DFT results

[DFT-HSE06] Cu2ZnSiTe4 (space group I-4): calculated smallest direct gap = 1.45 eV; vs experimental value: Cu2ZnSiTe4 (tetragonal, I-42m): band gap 1.47 eV
[DFT-HSE06] Cs2AgGdCl6 (space group Fm-3m): calculated smallest direct gap = 5.39 eV
[DFT-HSE06] U6O11 (space group Cm, monoclinic): calculated smallest direct gap = 0.71 eV
[GW (G0W0@r2SCAN)] ZnS (space group P3m1, trigonal): calculated smallest direct gap = 3.68 eV, renormalisation factor Z at the valence-band maximum = 0.78, Z factor at the conduction band edge = 0.82, calculated band-gap energy (incl. SOC) = 3.66 eV, calculated SOC-corrected minimum direct gap = 3.66 eV; vs experimental value: ZnS (F-43m): band gap 3.7 eV (295 K, optical transmission); ZnS (zincblende, F-43m): band gap 3.8 eV (direct)
[DFT-HSE06] Cr2Cs3O8H (space group C2/m, monoclinic): calculated smallest direct gap = 4.42 eV, calculated band-gap energy (incl. SOC) = 4.37 eV
[DFT-HSE06] NiCuNaF6 (space group P-31c, trigonal): calculated smallest direct gap = 2.62 eV
[DFT-HSE06] Nb3TiS6 (space group P6322, hexagonal): calculated smallest direct gap = 0.60 eV
[DFT-HSE06] NpAgBa2S5 (space group Cmc21, orthorhombic): calculated smallest direct gap = 1.10 eV
[r2SCAN+rVV10] Ag2CuBr3 (space group P3m1): calculated smallest direct gap = 0.66 eV
[BLYP] alpha-MgH2: calculated smallest direct gap = 4.81 eV
[DFT-HSE06] GaTeF (space group Pm, monoclinic): calculated smallest direct gap = 2.92 eV, calculated band-gap energy (incl. SOC) = 2.62 eV, calculated SOC-corrected minimum direct gap = 2.67 eV
[DFT-HSE06] NbCrLi4O6 (space group C2, monoclinic): calculated smallest direct gap = 4.29 eV